We ran DFT-r2SCAN on Cu₂Ti₂O₅ (space group Cm) and found that its volume is 12.6 Å3/atom. We ran r²SCAN+rVV10 on Tl2ScGaI6 (space group R3) and found that its volume is 39.9 Å3/atom. We ran r²SCAN+rVV10 on YIn₃O₆ (space group R3) and found that its volume is 13.1 Å3/atom. When LaNbS₄ (space group C2/c) is calculated with DFT-r2SCAN, the volume is 23.6 Å3/atom. We ran DFT-r2SCAN on LiIr₂Ga₂Sn (space group P6₃/mmc) and found that its volume is 15.7 Å3/atom. We ran DFT-r2SCAN on ScPt₅In₂ (space group I4/mmm) (+0.75% (001) biaxial strain) and found that its volume is 16.8 Å3/atom. We ran DFT (LDA) on Cu3In2Sb (space group P4/mmm) and found that its volume is 16.7 Å3/atom. When Na₂CuAs (space group Cmcm) is calculated with PET-OMat-S (machine-learned potential), the volume is 21.3 Å3/atom. We ran r²SCAN+U on NiCr15O24 (space group R3) and found that its volume is 9.7 Å3/atom. When C₉H₆N₃O₇Tb (space group P1̄) is calculated with r²SCAN+rVV10, the volume is 10.1 Å3/atom. When ScAgGe2 (space group P4/nmm) is calculated with DFT-r2SCAN, the volume is 18.1 Å3/atom. We ran DFT-r2SCAN on BaSrAmSbO₆ (space group P1̄) and found that its volume is 15.2 Å3/atom. We ran DFT-r2SCAN on Ca₂Au₆Sb (space group P3̄m1) and found that its volume is 21.8 Å3/atom. When BaCa(BO₃)F (barium calcium fluoroborate) (space group Cm) is calculated with DFT-r2SCAN, the volume is 14.7 Å3/atom. We ran DFT-PBEsol on CsAcS₂ (space group P6₃/mmc) and found that its volume is 33.7 Å3/atom. When CaIrO3-type magnesium metasilicate (under uniaxial strain of -1.2% in the [100] direction) is calculated with DFT-HSE06, the volume is 8.0 Å3/atom. As measured, unstrained MgSiO3 (Pbca) has a volume of 10.39 Å³/atom (diffraction). We ran DFT-r2SCAN on Ga₇N₅P₂ (space group I4̄m2) and found that its volume is 13.6 Å3/atom. When half-Heusler ThRhSb is calculated with DFT-PBEsol, the volume is 24.4 Å3/atom. We ran r²SCAN+U on CuV6O15 (space group P1) and found that its volume is 12.1 Å3/atom. When ordered AuI₀.₂₅Cl₀.₇₅ (space group Cmm2) is calculated with r²SCAN+rVV10, the volume is 26.2 Å3/atom. When pyrite-type zinc peroxide is calculated with r²SCAN+U, the volume is 9.6 Å3/atom. We ran r²SCAN+rVV10 on Nb₂MoTe₂Se₄ (space group R3m) and found that its volume is 23.5 Å3/atom. When Ba₇Bi₄O (space group C2/m) is calculated with r²SCAN+rVV10, the volume is 43.7 Å3/atom. We ran DFT-r2SCAN on YSc₂Hf (space group R3m) and found that its volume is 26.1 Å3/atom.